Computed values

Within bond-order (force field), SC16 GaAs (Pa-3) (+0.8% biaxial strain in the (001) plane) is found to have a volume of 21.1 Å3/atom. Experiment gives unstrained GaAs (F-43m) a volume of 22.59 Å³/atom (diffraction). Within DFT-PBEsol, cubic Y₄MgAg₃ (Im-3m) is found to have a volume of 23.7 Å3/atom. Within DFT (LDA), orthorhombic tridymite (silicon dioxide) (C222₁) (uniaxial [001] strain of -1%) is found to have a volume of 14.6 Å3/atom. In the lab, unstrained SiO2 (C2221) shows a volume of 15.08 Å³/atom (diffraction). Within DFT-PBEsol, tetragonal TiZrTa₂Ge₂ (I4mm) is found to have a volume of 17.5 Å3/atom. trigonal Ag₂Au₉Zn₄ (P-3m1) was studied in DFT-r2SCAN, where its volume equals 17.5 Å3/atom. ZnIn2S4 (P-42m) was studied in DFT-r2SCAN, where its volume equals 24.1 Å3/atom. Measurements on ZnIn2S4 (R3m) find a volume of 22.65 Å³/atom (diffraction). Within r²SCAN+rVV10, trigonal BiIn₃Te₆ (P-31c) is found to have a volume of 44.9 Å3/atom. orthorhombic Ti₂SiGe (Pmc2₁) was studied in DFT-PBEsol, where its volume equals 15.1 Å3/atom.